r2SCAN gives Sr2La3PaN6 [#12] an elastic stiffness C46 of -15.8 GPa.
r2SCAN predicts that LaBC [#19] has a density of states at the Fermi level of 0.31 per eV per atom.
HSE06 gives Ga_Si (site 3 of 6) in PtSi3P2 [#1] (substituted fraction x = 1/24) (remark: doubtful: it includes the strain energy of another functional's geometry) an energy of substitution of 0.77 eV.
PBEsol predicts that Ni4Zn5 [#139] has a volume per atom of 11.8 Å^3/atom.
r2SCAN+rVV10 with HSE06 band edges predicts that C(110) (Fd-3m) on top of GaSb(110) (F-43m) has a valence band discontinuity ΔEv (positive if higher in C) of -0.26 eV and a conduction band discontinuity ΔEc (positive if higher in C) of 4.43 eV.
r2SCAN+rVV10 gives La8Sb5Te [#82] a volume magnetization μ0M of 0.033 T and a spin polarization at the Fermi level of -8 %.
r2SCAN gives Co2IrPd [#123] a real part of the dielectric function at 633 nm of -13 and an Im(ε) at 633 nm of 25.
r2SCAN+rVV10 predicts that Mg2InBi [#123] has a ρ × λ (worst axis) of 12.0 ×10⁻¹⁶ Ω m².
r2SCAN+rVV10 shifted to the HSE06 gap gives Na2Sb5O3(SCN)2F9 [P-1] a 589 nm refractive index for polarization 27° off the c-axis of 1.84, a n(589 nm) at 47° from the a axis of 2.03 and a n (λ = 589 nm, E at 37° to b) of 2.11.
r2SCAN gives NaAlMo2O8 [#15] a volume per atom of 14.0 Å^3/atom. In experiments on it, the volume is 14.07 Å³/atom (diffraction).
r2SCAN gives TlLuTe2 [#166] a B0 of 35 GPa.
r2SCAN predicts that Nb14MoAl [#123] has a ρ × λ (worst axis) of 7.56 ×10⁻¹⁶ Ω m².